{"compound": "FrNiVF6", "space_group": "Imma", "method": "r2SCAN+U", "net magnetic moment μ [Bohr magnetons per atom]": 0.0}
{"compound": "perovskite SrVO3", "system": "shear strain of +2.25% between the [110] and [001] directions", "method": "revTPSS", "remark": "doubtful: the k-mesh, or the interpolation on it, may be too coarse", "net magnetic moment μ [Bohr magnetons per atom]": 0.1}
{"compound": "L12-ordered CoPt3", "system": "(001) biaxial strain, ε∥ = +3%, ε⊥ = 0", "method": "r2SCAN+SOC", "remark": "doubtful: the run may have ended in a false, metastable or unconverged electronic or spin state", "net magnetic moment μ [Bohr magnetons per atom]": 0.8, "expt.": "unstrained Co0.25Pt0.75 (Pm-3m): saturation moment per atom 0.61 μB"}
{"compound": "C38H24Co2N6O10", "space_group": "P-1", "method": "r2SCAN+rVV10", "net magnetic moment μ [Bohr magnetons per atom]": 0.0}
{"compound": "Y6Co2Sb", "space_group": "Immm", "method": "DFT (r2SCAN)", "net magnetic moment μ [Bohr magnetons per atom]": 0.0}
{"compound": "VTc2O8", "space_group": "C2/m", "method": "r2SCAN+rVV10", "net magnetic moment μ [Bohr magnetons per atom]": 0.0}
{"compound": "Ir2Al3", "space_group": "P-4c2", "method": "DFT (r2SCAN)", "net magnetic moment μ [Bohr magnetons per atom]": 0.0}
{"compound": "Ni2CuGaAl2", "space_group": "P-3m1", "method": "DFT (r2SCAN)", "net magnetic moment μ [Bohr magnetons per atom]": 0.0}
{"compound": "FeNb4S8", "space_group": "C2/m", "method": "r2SCAN+rVV10", "net magnetic moment μ [Bohr magnetons per atom]": 0.0}
{"compound": "Bi16Zr7TiO40", "space_group": "Cm", "method": "r2SCANh", "net magnetic moment μ [Bohr magnetons per atom]": 0.0}
{"compound": "Ru2MnSn", "space_group": "Cmcm", "method": "DFT (r2SCAN)", "net magnetic moment μ [Bohr magnetons per atom]": 0.0}
{"compound": "Y5Mn2Te2", "space_group": "Cmcm", "method": "r2SCAN+rVV10", "net magnetic moment μ [Bohr magnetons per atom]": 0.0}